[DFT-PBEsol] hawleyite (CdS) (remark: doubtful): mean linear thermal expansivity at room temperature = 3.748 ppm/°C [experiment: CdS (phase not stated): linear thermal expansion coefficient = 4.2 10⁻⁶/K (polycrystal, 300 K, pressed)]
[DFT-PBEsol] rock salt CsF (Fm-3m, no. 225), at 2 GPa (remark: doubtful): mean linear thermal expansivity at room temperature = 22.45 ppm/°C, Grüneisen constant γ at room temperature = 1.507 [experiment: CsF (Fm-3m) at ambient pressure: linear thermal expansion coefficient = 32 10⁻⁶/K (298 K), Grüneisen parameter = 1.49 (298.15 K, thermodynamic)]